Task: estimate the r²SCAN+U+rVV10 result for Li2TlMnCl6 (space group P-1).
Answer: electron effective mass m_n* (density of states) 1.5 m_0, conduction-band effective DOS at 300 K 4.6e+19 cm^-3, splitting between the lowest CB and the next like-spin CB 4.23 eV, energy distance to the bottom of the conduction band of opposite spin 2.69 eV, hole effective mass m_h* 1.0 m_0 and density of states effective mass of holes 0.81 m_0

Task: estimate the r²SCAN result for FeNi4Pt (space group C2/m).
Answer: Fermi-level DOS projected onto Fe 3d orbitals (per eV per Fe atom) 0.29, Fermi-level DOS projected onto Ni 3d orbitals (per eV per Ni atom) 0.60 and Fermi-level DOS projected onto Pt 5d orbitals (per eV per Pt atom) 0.29

Task: estimate the r²SCAN+rVV10 with HSE06 band edges result for a MoTeS/HfS2 van der Waals heterostructure.
Answer: band offset CBM(MoTeS) − CBM(HfS2) 0.112 eV

Task: estimate the r²SCAN result for ScTiRh4Ge4 (space group Cmmm).
Answer: density 8.143 g/cm³, average nearest-neighbor distance 2.529 Å, lattice parameter a 5.644 Å, lattice constant b 10.17 Å, c-axis lattice parameter 5.648 Å and average distance between Sc and its 16 nearest neighbours 3.151 Å

Q: What does HSEsol give for V2CAs (space group P63/mmc)?
A: The net magnetization is 0.00 Bohr magnetons per atom.

Q: What does r²SCAN+rVV10 shifted to the HSE06 gap give for C12N2F10 (space group C2/c)?
A: The absorption threshold for vertical transitions at α = 10 μm⁻¹ is 3.05 eV, the direct absorption coefficient at 589 nm is 0.00 per μm and the ideal solar cell efficiency for a 0.5 μm thick absorber with direct absorption only is 4.8 %.

Q: What does r²SCAN with HSE06 band edges give for an O vacancy in PbTiO3 (lead titanate) (space group C2/c) (site (0.1, 0.32, 0.42), multiplicity 8, Wyckoff letter f) (remark: further charges may be stable)?
A: The reorganization energy for hole capture by the q = 0 defect is 0.78 eV, the mean phonon energy ħω for hole capture at q = 0 is 42 meV, the Huang–Rhys factor S (lower bound, hole capture, q = 0) is 18.4, the crossing-point barrier for nonradiative multiphonon hole capture by the center in charge state 0 is 1.43 eV, the E_em (radiative h⁺ capture, initial charge 0) is 2.11 eV and the PL band width W(300 K) for hole capture by the 0 state is 0.52 eV.

Q: What does HSE06 + SOC give for electrons in SrZrSe3 (space group Pnma)?
A: The thermoelectric power at 600 K and a carrier density of 1e+18 cm⁻³ is -527 μV/K, the thermoelectric power at 600 K and a carrier density of 1e+19 cm⁻³ is -333 μV/K, the thermoelectric power at 600 K and a carrier density of 1e+20 cm⁻³ is -154 μV/K and the thermoelectric power at 600 K and a carrier density of 1e+21 cm⁻³ is -35 μV/K.

Task: estimate the HSE06 + SOC result for BaZn(CO3)F2 (space group P63/m).
Answer: minimum electron effective mass m*_e,min over all directions 0.52 m_0, m_e* (heaviest direction) 0.58 m_0, electron effective mass m_n* (density of states) 0.53 m_0, conduction-band effective DOS at 300 K 9.6e+18 cm^-3, hole effective mass m_h* 31 m_0 and m_h* in the lightest direction 30 m_0

Q: What does r²SCAN give for Zn2CrN3 (space group Cmc21)?
A: The average phonon frequency of the Zn atoms is 170 1/cm, the average phonon frequency of the Cr atoms is 341 1/cm and the average phonon frequency of the N atoms is 510 1/cm.

Q: What does r²SCAN give for ThFeAsN (space group P4/nmm) (for T = 300 K)?
A: The grain-interior phonon thermal conductivity parallel to a at 100 nm grain size is 12 W m-1 K-1, the b-axis lattice thermal conductivity of a single 100 nm grain is 12 W m-1 K-1 and the lattice thermal conductivity κ_L of an individual 100 nm crystallite along the c axis is 1.5 W m-1 K-1.

Task: estimate the r²SCAN+rVV10 result for LaCuBi2 (space group P4/nmm).
Answer: reflectivity at 450 nm 54 %, reflectivity at 550 nm 49 %, reflectivity at 633 nm 50 % and reflectivity at 650 nm 50 %

Q: What does r²SCAN+rVV10 give for Na2Ge2Se5 (space group Pna21)?
A: The volume is 26.3 Å^3/atom.
As measured, Na2Ge2Se5 (Pna21) has a volume of 26.54 Å³/atom (293 K, diffraction).

Q: What does r²SCAN with HSE06 band edges give for P at the Si position in Ag2SiSe3 (space group P21/c) (remark: further charges may be stable)?
A: The E(1+/1-) - E_VBM is 0.90 eV and the E_CBM - E(1+/1-) is 0.78 eV.

Q: What does MACE-MPA-0 (machine-learned potential) give for YSc4InN6 (space group P3m1)?
A: The elastic stiffness coefficient c44 is 119.5 GPa, the ν_H is 0.211, the longitudinal wave velocity of the polycrystalline aggregate is 8.187 km s⁻¹, the aggregate shear-wave velocity V_S is 4.952 km s⁻¹ and the Debye temperature from elastic constants is 705.8 K.

Q: What does DD-r²SCANH give for BaSeO3 (space group P21/m)?
A: The computed energy band gap is 6.61 eV.

Task: estimate the PET-MAD-S 1.6 (machine-learned potential) result for KNa2As (space group R3m).
Answer: ΔH_f -0.48 eV per atom

Q: What does r²SCAN give for β-yttrium disilicate (space group C2/m) (temperature: 300)?
A: The max. principal κ_L (300 K, BTE, r2SCAN) is 10.62 W m-1 K-1, the lattice contribution to the thermal conductivity at 300 K (directional average, single isotope per element, r2SCAN + BTE) is 8.28 W m-1 K-1, the four-phonon contribution to the total scattering rate of heat-carrying phonons at 300 K (BTE, r2SCAN) is 16.2 %, the r2SCAN BTE mean free path Λ_50 at 50% thermal conductivity accumulation at 300 K is 33.9 nm, the κ_lat along the a axis at 300 K from the phonon Boltzmann equation in r2SCAN is 10.60 W m-1 K-1 and the phonon thermal conductivity along b at 300 K from r²SCAN Boltzmann transport calculations is 5.93 W m-1 K-1.
In experiments on it, the thermal conductivity is 6.5 W/(m K) (polycrystal, 295 K, TDTR on single grains).

Task: estimate the HSE06 result for YNiF5 (space group C2/c).
Answer: max abs(m) in Ni atomic spheres 1.76 μB

Task: estimate the r²SCAN + SOC result for p-type carriers in InS (indium monosulfide) (space group Pnnm).
Answer: thermoelectric power at 300 K and a carrier density of 1e+18 cm⁻³ 497 μV/K, thermoelectric power at 300 K and a carrier density of 1e+19 cm⁻³ 302 μV/K, thermoelectric power at 300 K and a carrier density of 1e+20 cm⁻³ 128 μV/K and thermoelectric power at 300 K and a carrier density of 1e+21 cm⁻³ 35 μV/K

Task: estimate the r²SCAN+rVV10 shifted to the HSE06 gap result for C15H19ClN2Pd (space group P-1).
Answer: long-wavelength index of refraction 1.79, high-frequency dielectric constant 3.20, index of refraction at 589 nm 1.83, optical anisotropy Δn in the long-wavelength limit 0.182, Δn at 589 nm 0.202 and Abbe number 24

Q: What does r²SCAN+rVV10 give for H (hydrogen) (space group P63/mmc)?
A: The average Bader volume of H is 10.7 Å³.

Task: estimate the HSE06 result for Mn on V's site in V2O5 (space group Cc) (site 4a at 0 0.13 0) (remark: further charges may be stable).
Answer: E(2+/1+) - E_VBM 1.07 eV, E_CBM - E(2+/1+) 1.91 eV, E(1+/0) - E_VBM 1.28 eV, E_CBM - E(1+/0) 1.70 eV, E(0/2-) - E_VBM 2.09 eV and E_CBM - E(0/2-) 0.88 eV

Task: estimate the r²SCAN result for InGaSn3 (space group P21/m).
Answer: real dielectric function ε_1(633 nm) -29 and Im(ε) at 633 nm 26

Task: estimate the r²SCAN+rVV10 result for SrLaAgS3 (space group Cmcm).
Answer: energy above the ground-state hull 44 meV atom⁻¹, cohesion energy 4.99 eV per atom and density 4.85 g/cm³

Q: What does r²SCAN give for LaNiSiH (space group P4/nmm)?
A: The real dielectric function ε_1(633 nm) is 5.4 and the Im(ε) at 633 nm is 18.

Task: estimate the r²SCAN result for CaLaZn2Si2 (space group P-3m1).
Answer: (ρλ)_max (worst transport axis) 82.1 ×10⁻¹⁶ Ω m²

Q: What does r²SCAN give for NaFeIO6 (space group P312)?
A: The cohesion energy is 3.65 eV per atom, the density is 4.45 g/cm³ and the ΔH_f (incl. SOC) is -0.969 eV per atom.

Task: estimate the r²SCAN result for Hf2TiZn3 (space group P4/mmm).
Answer: electronic DOS at the Fermi energy 0.25 per eV per atom

Q: What does r²SCAN give for La3PdZn (space group C2/m)?
A: The interband contribution to ε_2 at 3 eV is 8.9 and the interband contribution to ε_2 at 5 eV is 6.5.

Q: What does r²SCAN+rVV10 give for AlAs (110) (F-43m) with a LaBi (100) (Fm-3m) overlayer (remark: this method failed a lab check: work of separation)?
A: The work of interfacial separation is 0.652 J/m².

Task: estimate the r²SCAN result for LaIr2Zn2 (space group P4/mmm).
Answer: ΔH_f -0.57 eV per atom